DFT results

Task: estimate the PBEsol result for Sr4Sb2O (I4mm).
Answer: bulk modulus 42 GPa

Q: What does SevenNet-0 (machine-learned potential) give for Li2SnSe3 (Imm2)?
A: The bulk modulus is 25 GPa.

Task: estimate the r2SCAN+rVV10 result for C12H24CdN10O10 (P-1).
Answer: bulk modulus 20 GPa

Task: estimate the r2SCAN+rVV10 result for MgIn2Te2Se2 (C2).
Answer: bulk modulus 30 GPa

Q: What does r2SCAN give for MnNb3S6 (P6322)?
A: The bulk modulus is 75 GPa.

Q: What does PBEsol give for Cr3TcB8 (Pm)?
A: The bulk modulus is 307 GPa.

Task: estimate the r2SCAN result for Hf3Nb4C5 (P-1).
Answer: bulk modulus 212 GPa

Task: estimate the r2SCAN+U result for MgNiPdF6 (P42nm).
Answer: bulk modulus 109 GPa

Q: What does r2SCAN+rVV10 give for ZrSeS (P21/m)?
A: The bulk modulus is 34 GPa.

Task: estimate the r2SCAN result for NiPdAuZn (Pmmm).
Answer: bulk modulus 168 GPa

Q: What does EAM (force field) give for Ta2MoAl8Ni (P3m1)?
A: The bulk modulus is 108 GPa.

Q: What does r2SCAN give for Ca3SiN3F (C2/c)?
A: The bulk modulus is 97 GPa.

As measured, ZnSnSb2 (I-42d) has a bulk modulus of 52.6 GPa (polycrystal, from pulse-echo speeds of sound extrapolated to zero porosity).
Q: What does r2SCAN+rVV10 give for ZnSnSb2 (I-42d)?
A: The bulk modulus is 50 GPa.

Task: estimate the r2SCAN result for Pr2Re3Si5 (P4/mnc).
Answer: bulk modulus 162 GPa

Task: estimate the r2SCAN+rVV10 result for InS2 (C2/m).
Answer: bulk modulus 38 GPa

Task: estimate the r2SCAN+U result for CrWF6 (R-3).
Answer: bulk modulus 32 GPa

Q: What does r2SCAN give for InZrTaO6 (P-31c)?
A: The bulk modulus is 176 GPa.

Task: estimate the MACE-MPA-0 (machine-learned potential) result for Zr3PdAu2Zn3 (P-62m).
Answer: bulk modulus 117 GPa

Q: What does r2SCAN give for La5Rh (C2/m)?
A: The bulk modulus is 26 GPa.

Q: What does r2SCAN give for SrCaAgIn (F-43m)?
A: The bulk modulus is 35 GPa.

Q: What does r2SCAN give for Sc4Ir7Si6 (Im-3m)?
A: The bulk modulus is 204 GPa.

Q: What does r2SCAN give for La2MgAg2 (P4/mbm)?
A: The bulk modulus is 52 GPa.

Task: estimate the r2SCAN+rVV10 result for BaHfTe3 (Pnma).
Answer: bulk modulus 39 GPa

Q: What does r2SCAN give for PbTa4O11 (R32)?
A: The bulk modulus is 183 GPa.